Computed values

crystal; symmetry; case; theory; remark; result
NpPt₃Rb₂S₆; #69; -; r2SCAN+rVV10; -; formation energy per atom -1.15 eV/atom
As₄CrMg₅; #164; -; r2SCAN+rVV10; -; "density 3.88 g/cc; energy above the convex hull of competing phases 60 meV/atom; E_coh per atom 3.15 eV/atom; total DOS at the Fermi energy 0.11 per eV per atom"
P42/mnm MoO2(101) on Fm-3m SrCl2(111); -; -; r2SCAN+rVV10 with HSE06 band edges; this method failed a lab check: a barrier's change between two metals on one substrate; "n-SBH 2.71 eV; p-SBH 3.94 eV"
Rb₂SiF₆ (rubidium fluorosilicate); #225; p-type conduction; HSE06+SOC; The holes are so heavy that they may hop rather than move in bands, which the calculation assumes; "thermoelectric power (TEP) at 300 K with doping of 1e+18 per cubic centimetre 870 μV K⁻¹; thermoelectric power (TEP) at 300 K with doping of 1e+19 per cubic centimetre 672 μV K⁻¹; thermoelectric power (TEP) at 300 K with doping of 1e+20 per cubic centimetre 473 μV K⁻¹; thermoelectric power (TEP) at 300 K with doping of 1e+21 per cubic centimetre 274 μV K⁻¹"
Sn-terminated SrSnO₃(010)/Hf(0001) interface; -; -; r2SCAN+rVV10; the interface didn't stay intact; interfacial distance -0.44 Å
CuS₅Sb₂Sc; #36; n-type carriers; HSE06+SOC; -; "(S²σ/τ)_max at T = 300 K subject to abs(S) ≥ 100 μV/K 3.0 ×10¹⁰ W/(m K² s); (S²σ/τ)_max at T = 600 K subject to abs(S) ≥ 100 μV/K 12 ×10¹⁰ W/(m K² s)"
AlCr₂O₇Sr₂Y; #46; -; r2SCAN+SOC; -; Cr orbital moment for magnetization along the a axis -0.025 μB
AsCl₂NZn₄; #82; -; DFT (r2SCAN); -; conduction-band effective mass 0.21 m_e
Al₇Nb₆; #166; -; DFT (r2SCAN); -; "n(Nb 4d) per atom summed over filled states 4.3; E_F-referenced center of mass of the occupied Nb 4d partial DOS -2.11 eV; n(Al 3p) per atom summed over filled states 2.2; E_F-referenced center of mass of the occupied Al 3p partial DOS -3.93 eV"
CoFeMg₁₄O₁₆; #123; -; r2SCAN+U; -; bulk elastic modulus 169 GPa
SrRuO₃ (SRO); #8; -; DFT (r2SCAN); elastically unstable; "single-crystal elastic constant C11 187 GPa; single-crystal elastic constant C12 75.2 GPa; single-crystal elastic constant C13 93.8 GPa; single-crystal elastic constant C22 195 GPa; single-crystal elastic constant C23 85.0 GPa; single-crystal elastic constant C33 230 GPa"
Al₆Hf₃V₂; #59; -; DFT (r2SCAN); -; "electric field gradient (EFG) V_zz at vanadium nuclei 5.19 ×10²¹ V/m²; η of the EFG at V 0.72; V quadrupolar coupling magnitude 6.52 MHz; highest V NQR frequency 1.32 MHz"
Br₆IrRh; #5; -; r2SCAN+rVV10; -; "effective mass of holes at 17° to the a-axis 1.4 m_e; b-axis hole effective mass 1.9 m_e; hole effective mass m_h* at 17° from the (001) normal 2.7 m_e"
Co₂Si₂U; #139; -; DFT (r2SCAN); One compound that might be among its lowest competing phases, U6Co30Si19 (from the Materials Project, space group P6_3/m, with 110 atoms in its primitive cell), went uncalculated, so the energy above the hull may be too low; ΔE_hull 0.0 meV/atom
ZnGeN₂ (zinc germanium nitride); #160; (112̄0)-oriented surface, 8.0 Å film; DFT (r2SCAN); -; surface electron affinity 4.96 eV
Cl₃HoNd; #12; -; hybrid DFT (HSE06); 4f levels left out; computed direct band gap 1.22 eV
EuZrP2; R-3m; -; DFT (r2SCAN); -; density of states at the Fermi energy 0.49 per eV per atom
InS(010) (Pnnm)/Zn₃P₂(101) (P4₂/nmc) interface; -; -; r2SCAN+rVV10; -; "work of separation (WoS) 0.66 J m⁻²; closest atomic contact across the interface 2.33 Å"
LaO₅S₂Ti₂Y; #107; gap: HSE06, wavelength: 589, thickness: 500; r2SCAN with independent particles and HSE06's gap, where absorption reaches 1 per μm; 0.86 eV above the gap; absorption onset (α = 1 μm⁻¹) 2.79 eV
interstitial hydrogen at the interface of germanium grown on (110)-oriented silicon; -; 1.59×10¹⁴ per cm²; hybrid DFT (HSE06); -; "interstitial energy in the silicon interior with respect to the main interface site -0.04 eV; ΔE (interface interstitial minus main interface site) 0.00 eV; interstitial energy in the germanium interior with respect to the main interface site -0.06 eV"
Ga₃N₄Zn; #215; -; DFT-PBEsol; -; formation energy per atom -0.28 eV/atom
Hf4Co3Ru; I4/mmm; -; DFT (r2SCAN); -; "Co spin moment magnitude (with SOC) 1.43 μB; Ru spin moment magnitude (with SOC) 0.22 μB; net spin moment with SOC 2.99 μB per formula unit"
CsLiCe2S4; Cmcm; -; hybrid DFT (HSE06); -; computed bandgap energy 2.71 eV
Y2MgZrO; P4/mmm; -; DFT (r2SCAN); -; "plasma energy 3.85 eV; rms Fermi velocity ⟨v_F²⟩^(1/2) 4.50 ×10⁵ m/s; ρ_0λ product 15.4 ×10⁻¹⁶ Ω m²; lowest Drude plasma frequency 3.83 eV; max. plasma freq. 3.88 eV; product of bulk resistivity and mean free path (ρ_0λ) along the optimal axis 15.1 ×10⁻¹⁶ Ω m²"